Compound, Symmetry, Functional, Result, experiment
YScV2O8, I-4, PET-OMAD-S (machine-learned potential), average linear CTE at 300 K 7.359 10⁻⁶/K; Grüneisen constant γ at 300 K 1.220; C_p(300 K) 224.8 J/(mol K); S_298.15 215.0 J/(mol K), -
ordered RuAl0.5Ga0.5, P4/mmm, r²SCAN, average linear CTE at 300 K 8.690 10⁻⁶/K; Grüneisen constant γ at 300 K 2.039; C_p(300 K) 47.42 J/(mol K); S_298.15 56.84 J/(mol K), -
chalcopyrite CuBS2, -, PET-OMAD-S (machine-learned potential), average linear CTE at 300 K 7.031 10⁻⁶/K; Grüneisen constant γ at 300 K 1.092; C_p(300 K) 78.44 J/(mol K); S_298.15 81.60 J/(mol K), -
B1 CdSe, -, r²SCAN, average linear CTE at 300 K 21.84 10⁻⁶/K; Grüneisen constant γ at 300 K 2.633; C_p(300 K) 51.50 J/(mol K); S_298.15 90.80 J/(mol K), "CdSe (P63mc): linear thermal expansion coefficient = 3.8 10⁻⁶/K (300 K), heat capacity = 48.8 J/(mol K) (300 K); CdSe (hexagonal, P63mc): standard entropy = 83.3 J/(mol K) (298 K)"
Ge3C, Imm2, r²SCAN, average linear CTE at 300 K 5.121 10⁻⁶/K; Grüneisen constant γ at 300 K 0.803; C_p(300 K) 82.60 J/(mol K); S_298.15 95.00 J/(mol K), -
ordered CuIn0.5Ga0.5Se2, I-4, PBEsol, average linear CTE at 300 K 7.390 10⁻⁶/K; Grüneisen constant γ at 300 K 0.852; C_p(300 K) 95.56 J/(mol K); S_298.15 152.12 J/(mol K), -
chalcopyrite CuGaS2, -, PBEsol, average linear CTE at 300 K 7.520 10⁻⁶/K; Grüneisen constant γ at 300 K 0.968; C_p(300 K) 90.12 J/(mol K); S_298.15 117.52 J/(mol K), "linear thermal expansion coefficient = 8.83 10⁻⁶/K (295 K, quoted from Yamamoto et al. 1979), heat capacity = 89.2 J/(mol K) (single crystal)"
Cd3SnSe4, Pm-3m, r²SCAN, average linear CTE at 300 K 20.19 10⁻⁶/K; Grüneisen constant γ at 300 K 2.351; C_p(300 K) 204.56 J/(mol K); S_298.15 359.28 J/(mol K), -
rock-salt NaF, Fm-3m, LDA, average linear CTE at 300 K 26.08 10⁻⁶/K; Grüneisen constant γ at 300 K 1.523; C_p(300 K) 45.88 J/(mol K); S_298.15 47.32 J/(mol K), "linear thermal expansion coefficient = 33 10⁻⁶/K (single crystal), Grüneisen parameter = 1.505 (rock salt, 298 K, from expansion, bulk modulus, heat capacity), heat capacity = 46.85 J/(mol K) (298 K), standard entropy = 51.46 J/(mol K) (298.15 K)"
Rb4HCl3, Pm-3m, r²SCAN, average linear CTE at 300 K 36.37 10⁻⁶/K; Grüneisen constant γ at 300 K 1.542; C_p(300 K) 199.20 J/(mol K); S_298.15 356.72 J/(mol K), -
ScBiAl2O6, R3, r²SCAN, average linear CTE at 300 K 6.099 10⁻⁶/K; Grüneisen constant γ at 300 K 1.058; C_p(300 K) 184.8 J/(mol K); S_298.15 165.1 J/(mol K), -
A15 Mo3Sn, Pm-3n, PBEsol, average linear CTE at 300 K 6.472 10⁻⁶/K; Grüneisen constant γ at 300 K 1.883; C_p(300 K) 95.84 J/(mol K); S_298.15 121.84 J/(mol K), -
rock salt BaTe, Fm-3m, PBEsol, average linear CTE at 300 K 14.64 10⁻⁶/K; Grüneisen constant γ at 300 K 1.453; C_p(300 K) 50.16 J/(mol K); S_298.15 99.98 J/(mol K), standard entropy = 99.6 J/(mol K) (298 K)
ZrSn3O8, Immm, r²SCAN, average linear CTE at 300 K 3.135 10⁻⁶/K; Grüneisen constant γ at 300 K 0.766; C_p(300 K) 225.0 J/(mol K); S_298.15 213.0 J/(mol K), -
Cu2AgVTe4, P-42m, PBEsol, average linear CTE at 300 K 11.07 10⁻⁶/K; Grüneisen constant γ at 300 K 0.658; C_p(300 K) 191.52 J/(mol K); S_298.15 317.44 J/(mol K), -
K3LaY2Te6, C2/m, PBEsol, average linear CTE at 300 K 18.21 10⁻⁶/K; Grüneisen constant γ at 300 K 1.372; C_p(300 K) 299.5 J/(mol K); S_298.15 540.7 J/(mol K); average electronic part of the relative permittivity 6.815; long-wavelength refractive index n_∞ averaged over polarisation directions 2.611, -
ordered MgSn0.5Si0.5P2, I-4, r²SCAN, average linear CTE at 300 K 3.896 10⁻⁶/K; Grüneisen constant γ at 300 K 0.532; C_p(300 K) 85.76 J/(mol K); S_298.15 98.92 J/(mol K), -
CuGaSeS, Cc, PET-OMAD-S (machine-learned potential), average linear CTE at 300 K 8.051 10⁻⁶/K; Grüneisen constant γ at 300 K 0.931; C_p(300 K) 92.92 J/(mol K); S_298.15 134.12 J/(mol K), -
antiperovskite Sc3BIn, Pm-3m, PBEsol, average linear CTE at 300 K 9.013 10⁻⁶/K; Grüneisen constant γ at 300 K 1.181; C_p(300 K) 114.85 J/(mol K); S_298.15 153.25 J/(mol K), -
Al2HF5, C2, PET-OMAD-S (machine-learned potential), average linear CTE at 300 K 18.81 10⁻⁶/K; Grüneisen constant γ at 300 K 0.681; C_p(300 K) 140.40 J/(mol K); S_298.15 128.32 J/(mol K), -
YAl3, R-3m, r²SCAN, average linear CTE at 300 K 13.27 10⁻⁶/K; Grüneisen constant γ at 300 K 1.651; C_p(300 K) 93.48 J/(mol K); S_298.15 106.28 J/(mol K), -
chalcopyrite AgAlSe2, -, PET-OMAD-S (machine-learned potential), average linear CTE at 300 K 7.103 10⁻⁶/K; Grüneisen constant γ at 300 K 0.786; C_p(300 K) 93.16 J/(mol K); S_298.15 153.40 J/(mol K), -
post-perovskite CaPtO3, -, PBEsol, average linear CTE at 300 K 7.514 10⁻⁶/K; Grüneisen constant γ at 300 K 1.336; C_p(300 K) 95.60 J/(mol K); S_298.15 90.90 J/(mol K), "Grüneisen parameter = 1.16 (291 K, expansion and compression by neutron powder diffraction)"
hcp Ir, P6_3/mmc, PBEsol, average linear CTE at 300 K 6.335 10⁻⁶/K; Grüneisen constant γ at 300 K 2.533; C_p(300 K) 25.14 J/(mol K); S_298.15 36.80 J/(mol K), "Ir (Fm-3m): linear thermal expansion coefficient = 6.4 10⁻⁶/K (298 K, CRC Handbook value), Grüneisen parameter = 1.97, heat capacity = 25.1 J/(mol K) (298.15 K, evaluated compilation), standard entropy = 35.5 J/(mol K) (298.15 K, evaluated compilation)"
PdPt3S4, Fmmm, PBEsol, average linear CTE at 300 K 3.434 10⁻⁶/K; Grüneisen constant γ at 300 K 0.677; C_p(300 K) 173.36 J/(mol K); S_298.15 225.12 J/(mol K), -
CsCl-type ScIr, -, PBEsol, average linear CTE at 300 K 7.373 10⁻⁶/K; Grüneisen constant γ at 300 K 1.720; C_p(300 K) 46.92 J/(mol K); S_298.15 63.96 J/(mol K), -
NiPt2Te6, R-3, PET-OMAD-S (machine-learned potential), average linear CTE at 300 K 6.493 10⁻⁶/K; Grüneisen constant γ at 300 K 0.730; C_p(300 K) 217.89 J/(mol K); S_298.15 364.68 J/(mol K), -
TaNbNi6, Cmmm, PBEsol, average linear CTE at 300 K 8.690 10⁻⁶/K; Grüneisen constant γ at 300 K 1.907; C_p(300 K) 190.48 J/(mol K); S_298.15 232.96 J/(mol K), -
ordered In0.75Ga0.25N, P-43m, r²SCAN, average linear CTE at 300 K 3.839 10⁻⁶/K; Grüneisen constant γ at 300 K 0.798; C_p(300 K) 38.22 J/(mol K); S_298.15 41.74 J/(mol K), -
MgBeSi2As4, I-4, r²SCAN, average linear CTE at 300 K 5.054 10⁻⁶/K; Grüneisen constant γ at 300 K 0.668; C_p(300 K) 172.00 J/(mol K); S_298.15 204.80 J/(mol K), -
LuScB2O6, R-3, r²SCAN, average linear CTE at 300 K 3.671 10⁻⁶/K; Grüneisen constant γ at 300 K 0.720; C_p(300 K) 159.7 J/(mol K); S_298.15 153.7 J/(mol K), -
Pd6HfSn, Fm-3m, PBEsol, average linear CTE at 300 K 10.69 10⁻⁶/K; Grüneisen constant γ at 300 K 2.408; C_p(300 K) 197.36 J/(mol K); S_298.15 296.80 J/(mol K), -